r2SCAN run on Pb3O3H2I2 (C2/m, #12) finished: pressure coefficient of the band gap dE_g/dP = -165 meV/GPa, computed V(dE_g/dV) = 2.25 eV, computed direct-gap volume deformation potential aV = 1.64 eV, inverse volume compressibility = 13.6 GPa
r2SCAN with HSE06 band edges run on MgLi2Si (P-43m, #215), magnesium vacancy, on the 3c site with fractional coordinates (0, 0.5, 0.5) finished: (0/−) thermodynamic transition level above the valence band edge = 0.01 eV, (0/−) thermodynamic transition level below the conduction band edge = 0.49 eV, (−/2−) thermodynamic transition level above the valence band edge = 0.02 eV, (−/2−) thermodynamic transition level below the conduction band edge = 0.47 eV
r2SCAN run on Ba2SrF6 (Immm) finished: ratio of bulk modulus to shear modulus = 2.34, longitudinal sound velocity = 4.64 km s⁻¹, shear-wave speed cs = 2.42 km s⁻¹, mean sound velocity vm = 2.71 km s⁻¹, Debye temperature TD = 304 K, minimum lattice thermal conductivity = 0.75 W/(m·K)
r2SCAN+D3 run on skutterudite Fe4CeP12 finished: bulk modulus K = 176 GPa; vs measured: bulk modulus = 162 GPa (filled skutterudite, high-pressure X-ray diffraction)
MACE-MPA-0 (machine-learned potential) run on Sc5RhPd4 (P4/mmm), -1% biaxial strain in the (100) plane finished: strain energy = 1.421 meV/atom, mean in-plane stress σ∥ (positive = tensile) = -1.264 GPa
HSE06 run on cubic rubidium magnesium chloride, +0.5% (110) biaxial strain finished: min. optical phonon freq. at Γ (imag. as negative) = 64.78 cm^-1
r2SCAN run on Ru3NbTa2 (P4/mmm, #123) finished: absolute value of eQV_zz/h at the niobium nucleus = 12.3 MHz, Nb NQR frequency ν_NQR (highest line) = 2.05 MHz
r2SCAN+rVV10 with HSE06 band edges run on Hg3Rb2S4 (Ibam, #72), barium incorporated on the rubidium sublattice, Δμ at the growth limit of lowest defect ΔHf finished: defect formation energy with EF halfway between the VBM and CBM = 0.42 eV
PBEsol run on Ga2InNSb2 (Cm, #8) finished: mean density of states in a window of roughly ±0.2 eV centred on EF = 0.162 states/eV per atom
r2SCAN + spin-orbit coupling run on OsSbSe (P21/c) (remark: The undoped crystal's own electrons and holes change the coefficient by 10 μV/K or more up to 10¹⁸ per cm³ at 900 K, and the second set's often at heavier doping and lower temperature too. Those values hang on the gap, and on giving electrons and holes the same relaxation time. r2SCAN usually makes a gap too narrow. HSE06 gives these bands a gap of 1.63 eV) finished: σ/τ in the direction of maximum conductivity at zero doping and T = 600 K = 0.00029 ×10¹⁸ per Ω m s, σ/τ in the direction of maximum conductivity at zero doping and T = 900 K = 0.021 ×10¹⁸ per Ω m s, undoped electrical conductivity over relaxation time along the second principal axis at 600 K = 0.00026 ×10¹⁸ per Ω m s, undoped electrical conductivity over relaxation time along the second principal axis at 900 K = 0.018 ×10¹⁸ per Ω m s, σ3/τ (undoped, 600 K) = 0.00015 ×10¹⁸ per Ω m s, σ3/τ (undoped, 900 K) = 0.010 ×10¹⁸ per Ω m s
HSE06 run on Si0.3636N0.1818O0.4545 glass, interstitial oxygen (remark: this method missed its lab check in oxides; a learned potential made the glass; HSE06 spreads holes too much in silica; only 3 of 6 sites gave a value) finished: σ of the vertical level E − EV over sites, q = +1 → 0 = 0.90 eV
r2SCAN+rVV10 run on Ba5SrS6 (C2/m) finished: Ba 5p orbital occupancy per atom = 6.0, VBM-referenced center of mass of the occupied Ba 5p partial DOS = -11.50 eV, S 3p orbital occupancy per atom = 5.5, VBM-referenced center of mass of the occupied S 3p partial DOS = -0.79 eV
r2SCAN run on GaNiMgSr (R3m, #160) finished: interband part of Im ε(ω) at a photon energy of 3 eV = 4.3, interband part of Im ε(ω) at a photon energy of 5 eV = 4.1
r2SCAN+rVV10 run on InBiTe2 (R-3m, #166) finished: NN Bi–Te separation = 3.17 Å, NN In–Te separation = 3.23 Å
r2SCAN run on PtMg11La (C2/m, #12) finished: σ_abs/V for a small spherical nanoparticle in water at λ = 400–700 nm = 16 μm²/μm³, σ_abs/V for a small spherical nanoparticle in water at λ = 700–1350 nm = 3.4 μm²/μm³
r2SCAN + spin-orbit coupling run on ordered RuSb0.5As1.5 (Pm, #6), hole carriers (remark: The undoped crystal's own electrons and holes change the coefficient by 10 μV/K or more up to 10¹⁹ per cm³ at 600 K and up to 10²⁰ at 900 K, and the second set's often at heavier doping and lower temperature too. Those values hang on the gap, and on giving electrons and holes the same relaxation time. r2SCAN usually makes a gap too narrow. HSE06 gives these bands a gap of 0.64 eV) finished: maximum S²σ/τ at room temperature = 19 ×10¹⁰ W/(m K² s), maximum S²σ/τ at 600 K = 52 ×10¹⁰ W/(m K² s), maximum S²σ/τ at 900 K = 82 ×10¹⁰ W/(m K² s)
r2SCAN run on MoW4Ta2 (R-3m, #166) finished: interband part of Im ε(ω) at a photon energy of 3 eV = 20, interband part of Im ε(ω) at a photon energy of 5 eV = 20
r2SCAN run on GaRuNi14 (Amm2, #38) finished: Fermi-level density of states = 1.14 per eV per atom
r2SCAN run on FeON (I4/mmm, #139) finished: shear modulus = 59.0 GPa, elastic modulus = 157 GPa, lateral contraction ratio ν = 0.33, mass per unit volume = 4.51 g/cm^3, inverse volume compressibility = 150 GPa, elastic anisotropy index Aᵁ = 1.4
r2SCAN+rVV10 run on YBiTe3 (R3m) finished: electron band mass = 0.82 m₀
r2SCAN run on Cu2LiAsSe4 (I-42m, #121) finished: VBM-referenced center of mass of the occupied Se 4p partial DOS = -3.44 eV
r2SCAN run on RhSrO3 (I4/mcm, #140) finished: principal component of the electric field gradient at the strontium site = -8.63 ×10²¹ V/m², EFG asymmetry (Sr) = 0.00, absolute value of eQV_zz/h at the strontium nucleus = 63.7 MHz, Sr NQR frequency ν_NQR (highest line) = 10.6 MHz, principal component of the electric field gradient at the rhodium site = 10.2 ×10²¹ V/m², EFG asymmetry (Rh) = 0.00
r2SCAN run on Heusler GaHfCo2 finished: site magnetic moment (max.) = 1.21 Bohr magnetons, spontaneous magnetization = 0.00 T, spin polarization ratio at the Fermi energy (absolute value) = 0.00 %, energy change from FM to the most stable non-FM ordering = -54 meV per magnetic atom; vs measured: saturation moment per atom = 0.15 μB
r2SCAN+D3 run on Al2Fe3Si3O12 (Ia-3d, #230) (remark: D3 may have made this false) finished: a-axis length = 11.475 Å; vs measured: a = 11.525 Å (garnet, synthetic, anhydrous)